{"compound": "BiInS2", "space_group": "No. 11", "method": "r²SCAN+rVV10", "mean atomic volume [Å^3/atom]": 26.4}
{"compound": "SbO2F", "space_group": "No. 9", "system": "oxygen-on-fluorine antisite (OF)", "method": "r²SCAN with HSE06 band edges", "remark": "further charges may be stable", "ε(0/-) − Ev [eV]": 1.53, "Ec − ε(0/-) [eV]": 1.70}
{"compound": "La2Co2Cu", "space_group": "No. 71", "method": "r²SCAN", "average spin moment per Co atom including induced moments [Bohr magnetons]": 1.12}
{"compound": "Na4IrO4", "space_group": "No. 12", "method": "MACE-MPA-0 (machine-learned potential)", "formation energy per atom [eV atom⁻¹]": -1.34}
{"compound": "hexagonal LiI", "method": "r²SCAN+rVV10", "main component Vzz of the EFG tensor at Li [×10²¹ V/m²]": 0.00, "main component Vzz of the EFG tensor at I [×10²¹ V/m²]": 0.054, "EFG asymmetry parameter η at the I site": 0.00, "magnitude of e²qQ/h at the I site [MHz]": 0.898, "highest I NQR frequency [MHz]": 0.269}
{"compound": "K2NaTiF6", "space_group": "Immm", "method": "r²SCAN+U shifted to the HSE06 gap", "refractive index along the a axis at 589 nm": 1.45, "refractive index along the b axis at 589 nm": 1.45, "refractive index along the c axis at 589 nm": 1.44, "experimental value": "K2NaTiF6 (Fm-3m): refractive index = 1.408 (powder, at 589 nm, optical microscopy)"}
{"compound": "Ba3Sc(CO3)F7", "space_group": "Cmcm", "method": "r²SCAN", "average QTAIM atomic volume of Ba [Å³]": 23.5, "average QTAIM atomic volume of Sc [Å³]": 8.2, "average QTAIM atomic volume of C [Å³]": 2.9, "average QTAIM atomic volume of O [Å³]": 15.7, "average QTAIM atomic volume of F [Å³]": 14.4}
{"compound": "NASICON-type LiZr2(PO4)3", "space_group": "No. 167", "method": "r²SCAN", "remark": "has imaginary modes", "high-frequency dielectric constant": 2.89, "index of refraction": 1.70, "optical anisotropy Δn": 0.010, "reflectance R (hν < Eg)": 0.067, "electronic polarizability volume [Å³ per formula unit]": 22.8, "highest infrared-active longitudinal optical mode frequency [cm^-1]": 1244}
{"compound": "Y2Zr2BiSb", "space_group": "No. 65", "method": "r²SCAN", "formation energy per atom [eV atom⁻¹]": -0.82}
{"compound": "Ba3Mg7Zn2", "space_group": "No. 166", "method": "r²SCAN", "remark": "metallic, and in good metals electrons carry most of the heat", "bulk modulus divided by modulus of rigidity": 3.02, "longitudinal sound velocity [km s⁻¹]": 3.41, "shear sound velocity [km s⁻¹]": 1.64, "average acoustic velocity [km s⁻¹]": 1.84, "Debye characteristic temperature [K]": 177, "theoretical minimum κL [W m-1 K-1]": 0.39}
{"compound": "O3-NaCoO2", "space_group": "No. 166", "method": "r²SCAN+U", "high-frequency edge of the phonon DOS [cm^-1]": 680, "highest Γ-point LO phonon wavenumber [cm^-1]": 680, "average phonon frequency ⟨ω⟩ [cm^-1]": 404, "Debye temperature from the first moment of the phonon density of states [K]": 775, "largest frequency gap in the phonon band structure [cm^-1]": 32, "zero-point energy [meV per atom]": 75.1}
{"compound": "WMoSn", "space_group": "I4/mmm", "system": "at 3 GPa", "method": "HSE06", "calculated band-gap energy [eV]": 0.00}
{"compound": "Pt18Te17", "space_group": "No. 8", "method": "r²SCAN+rVV10", "net magnetization [μB per atom]": 0.00}
{"compound": "La12PdAuIn4", "space_group": "No. 189", "system": "(0001)-plane biaxial strain: -1.5%", "method": "r²SCAN", "out-of-plane strain ε⊥ for the (0001) orientation [%]": 2.187}
{"compound": "Ti3Cu4Ge4", "space_group": "No. 71", "method": "r²SCAN", "resistivity × MFP, worst axis [×10⁻¹⁶ Ω m²]": 29.8, "spin polarization P of the electric current [%]": -21}
{"compound": "CsPtOsO6", "space_group": "Imma", "method": "r²SCAN", "net magnetization [μB per atom]": 0.06}